DFT results

At the r²SCAN+rVV10 level, hexagonal ordered InTe₀.₅Se₀.₅ in No. 187 shows a bulk/shear modulus ratio of 1.75, a longitudinal sound velocity vL of 2.83 km s⁻¹, a transverse elastic wave velocity vt of 1.61 km s⁻¹, an average sound speed v_avg of 1.79 km s⁻¹, a Debye temperature θD of 167 K and a minimum lattice thermal conductivity of 0.33 W/mK.

At the PET-MAD-S 1.6 (machine-learned potential) level, K2CaZnF6 in Fm-3m shows a lowest zone-centre optic mode frequency (negative when imaginary) of -62.08 cm-1.

According to HSE, a nitrogen atom occupying a carbon lattice site (N(C)) (site 1 of 3) in monoclinic Zr₆C₅ in No. 12 (site fraction 1/15) has a N(E) within ~0.4 eV of EF of 0.223 states/eV per atom.

At the r²SCAN+rVV10 level, amorphous Ge₀.₃₄Sb₀.₁₅Te₀.₅₁ (remark: a learned potential made the glass; its conductivities tend to be high) shows a Cahill-Pohl minimum thermal conductivity at room temperature of 0.28 W/mK, a Cahill-Pohl lower limit to the thermal conductivity at high T of 0.29 W/mK, a longitudinal wave velocity of 2.50 km s⁻¹ and a shear wave speed of 1.36 km s⁻¹.

According to HSEsol, orthorhombic InSbS₃ in No. 62 has a theoretical min. direct gap of 2.25 eV and a volumetric mass density of 4.73 g cm⁻³.

According to r²SCAN, cubic Li₂AuGe in No. 216 has an unscreened plasma frequency of 6.92 eV, a square root of the mean-square Fermi velocity of 10.4 ×10⁵ m/s and a product of electrical resistivity ρ and carrier mean free path λ of 10.9 ×10⁻¹⁶ Ω m².

At the r²SCAN+rVV10 level, trigonal Ti₂TaS₆ in No. 162 shows a shear elastic modulus of 32.8 GPa, a modulus of elasticity of 79.2 GPa, a Poisson ratio of 0.21, a volumetric mass density of 4.47 g cm⁻³, a bulk modulus B of 35.9 GPa and an AU of 4.1.

At the r²SCAN level, the (100) surface of GdScO3 in Pnma (ending in 2 O over GdO, from the bulk band edges) shows a surface ionization potential of 6.40 eV.

According to r²SCAN, tetragonal Sc₄RuAu₃ in No. 123 has an unscreened Drude plasma frequency ħω_p of 4.92 eV, a minimum unscreened ħω_p over polarizations of 4.43 eV, a lowest bulk plasmon energy of 12.38 eV, a plasmonic figure of merit −ε′/ε″ at 633 nm of 0.08, a solar energy absorption of an opaque layer of 42 % and a VLT (10 nm film) of 41 %.

At the r²SCAN+rVV10 level, amorphous Si₀.₅₅Y₀.₃₆Mg₀.₀₉O₁.₇₃ (remark: a learned potential made the glass) shows a specific mass of 3.59 g cm⁻³.

According to r²SCAN+rVV10, Zr3Bi2Sb in Cmcm has an incompressibility of 97 GPa.

At the DD-r²SCANH with spin-orbit coupling level, PbS in C2/c shows a theoretical Eg of 1.48 eV. In experiments on PbS (Fm-3m), the band gap is 0.41 eV (powder, diffuse reflectance).

According to HISS+SOC, orthorhombic Mo₃Rh₅ in No. 38 has a theoretical Eg of 0.00 eV.

According to r²SCAN with HSE06 band edges, a magnesium atom occupying an aluminum lattice site (Mg(Al)) in α-aluminum(III) oxide (defect formation energy minimized over growth conditions) (remark: further charges may be stable) has an E_form at the VBM (q = +1) of 2.58 eV, an E_form at the VBM (q = 0) of 2.05 eV and an E_form at the VBM (q = -1) of 3.65 eV.

According to r²SCAN+rVV10, trigonal EuMg₂Bi₂ in No. 164 has a magnitude of ms(Eu) with SOC of 6.92 Bohr magnetons.

According to GGA-PBEsol, monoclinic BaPdZnGa in No. 8 has a V/N of 23.8 A^3/atom.